DFT results

PBE predicts that BeNiSi in F-43m has a mass per unit volume of 4.41 g/cm³, a ΔE vs. competing phases of 114 meV/atom, a cohesive energy of 4.61 eV per atom and a DOS at EF of 0.41 per eV per atom.

r2SCAN predicts that GdGe2Ni2 in I4/mmm has a magnetic moment of 0.00 μ_B/atom.

PET-MAD-S 1.6 (machine-learned potential) gives CNNb2Si2 in P4mm a second-order elastic constant C44 of 64.88 GPa, a Poisson's ratio (Voigt–Reuss–Hill average) of 0.312, a polycrystalline longitudinal elastic wave velocity vl of 7.400 km/s, a polycrystalline shear wave velocity of 3.869 km/s and an elastic Debye temperature θD of 569.4 K.

PET-OMAD-S (machine-learned potential) predicts that SeZn (1 GPa) has a V/N of 22.0 Å^3/atom. Measurements on SeZn (F-43m) at ambient pressure find a volume of 22.55 Å³/atom (diffraction).

r2SCAN gives ordered Rb0.25K0.75Te in P-6m2 a ΔHf of -1.01 eV per atom.

r2SCAN gives WO3 in P6mm a ΔHf of -2.30 eV per atom. Experimentally, WO3 (P21/c) has a formation enthalpy of -842.9 kJ/mol.

PBE predicts that the CSi3(11-20) surface in R3m (6.8 Å thin film) has a γ_surf of 0.93 J m⁻².

phonons alone in PBEsol, at 300 K predicts that BHLaRu in P4/nmm has an electron mean free path at room temperature of 1.6 nm.

r²SCAN+U predicts that CoLiO2 in R3m has a V/N of 8.2 Å^3/atom. Experimentally, CoLiO2 (R-3m) has a volume of 8.04 Å³/atom (298 K, diffraction).

r²SCAN+rVV10 predicts that LiAlSiTe4 in I-4 has a ΔHf of -0.50 eV per atom.

r2SCAN predicts that InSSeTa in P3m1 has a mass per unit volume of 7.54 g/cm³, a ΔE vs. competing phases of 5 meV/atom, a cohesive energy of 4.83 eV per atom and a DOS at EF of 0.36 per eV per atom.

r²SCAN, of the electrons alone predicts that orthorhombic BaCl2 in Pnma has a birefringence magnitude of 0.014 and a refractive index of 1.762. Measurements on it find a refractive index of 1.736 (α).

r2SCAN gives Ca3MgN4Ti in Pnna a V/N of 14.9 Å^3/atom.

PBEsol+D3(BJ) predicts that the SZn(11-20) surface in R3m (7.7 Å thin film) has a computed Eg of 2.85 eV. In the lab, bulk SZn (phase not stated) shows a band gap of 3.8 eV (direct).

GW (G0W0 from PBE) gives BN in F-43m (+3% (110) biaxial strain) a computed minimum direct energy gap of 10.08 eV. When BN (hexagonal (h-BN), P63/mmc) is measured, the smallest direct gap is 6.45 eV (film, doped, 300 K, photocurrent excitation spectroscopy).

r2SCAN predicts that Cr substituting for Ge (4-fold site) in Sn3Ge3N8 in R-3m (1 in 6) has a highest spin magnetic moment among all atomic sites of 1.994 μB.

LDA predicts that Cu2PtW in P4/mmm has an electronic DOS in a window of about ±0.2 eV centered on the Fermi energy of 1.195 states/eV per atom and a Fermi-surface average of vF of 2.794 10⁵ m/s.

r2SCAN gives AsGaMn3 in P4/nmm a smallest principal value of the plasma frequency tensor of 2.04 eV, an ωp (maximum over directions) of 2.28 eV, a root mean square Fermi velocity of 2.27 10⁵ m/s, a ρ × λ of 24.7 10⁻¹⁶ Ω m², a best-axis ρλ product of 23.5 10⁻¹⁶ Ω m² and a resistivity–mean free path product along the least favorable axis of 27.5 10⁻¹⁶ Ω m².

r2SCAN gives ordered Na0.5Li0.5HgAs in P-3m1 (temperature: 300, doping: 20) an electron conductivity effective mass m*c (n = 10²⁰ cm⁻³, T = 300 K) of 0.18 m_e, a Fermi surface complexity factor at room temperature for an electron concentration of 10²⁰ cm⁻³ of 2.9, a hole conductivity effective mass m*c (p = 10²⁰ cm⁻³, T = 300 K) of 0.50 m_e, a p-type Nv*K* at room temperature and a carrier density of 10²⁰ cm⁻³ of 2.6 and a two-signed Seebeck coefficient S (T = 300 K) of 0 μV/K.

r2SCAN gives CuPbYb in P6_3/mmc a ΔHf of -0.38 eV per atom.

r2SCAN predicts that Ge6ScV6 in P6/mmm has a mass per unit volume of 6.70 g/cm³, a cohesive energy of 4.72 eV per atom and a DOS at EF of 0.23 per eV per atom.

r2SCAN predicts that NaNi3AlO5 in P2/m has a largest local moment of 1.61 μB, a magnetization of 0.00 T and an energy gain of the FM state over the most stable alternative spin configuration of -112 meV per magnetic atom.

r2SCAN gives CrMgN2 in R-3m a V/N of 9.2 Å^3/atom.

r²SCAN+rVV10 gives Se2TlY in P6_3/mmc a mass per unit volume of 6.56 g/cm³, a ΔE vs. competing phases of -54 meV/atom and a cohesive energy of 4.63 eV per atom. As measured, Se2TlY (monoclinic) has a density of 6.34 g/cm³ (X-ray).

r²SCAN+U gives CsFeO2 in Cmce a mass per unit volume of 4.63 g/cm³.

r2SCAN gives ordered CuI0.5Br0.5 in P-4m2 a computed Eg of 1.26 eV.

r²SCAN+D4 gives Cl4Zr in P2/c a computed direct gap Eg^dir of 4.09 eV.

r²SCAN, harmonic gives BaLa2O4 in Pnma (element: Ba) a lowest zone-centre optical mode frequency calculated with r2SCAN (negative if imaginary) of 44 cm^-1, a r2SCAN maximum zone-center phonon frequency without the nonanalytic correction of 538 cm^-1, a lowest cell-doubling phonon frequency (r2SCAN, negative if imaginary) of 31 cm^-1, a r2SCAN most negative phonon frequency (0 if no imaginary modes) of 0 cm^-1, a highest phonon frequency calculated with r2SCAN of 549 cm^-1 and a mean vibrational frequency from the r²SCAN functional of 223 cm^-1.

r2SCAN gives Gd2N3Zr2 in C2/m a ΔHf of -1.60 eV per atom.

PBEsol predicts that Rh2S in Fm-3m has a ΔHf of -0.22 eV per atom.

r²SCAN fit to orders, mean field gives NiAs-type MnSe in P63/mmc (transition: Néel) a mean-field T_N from exchange constants fitted to magnetic orderings of 618 K.

PBE gives pyrite-type SnO2 in Pa-3 a ΔHf of -1.54 eV per atom. Experimentally, SnO2 (tetragonal, P42/mnm) has a formation enthalpy of -581 kJ/mol, or -2.01 eV/atom (293 K).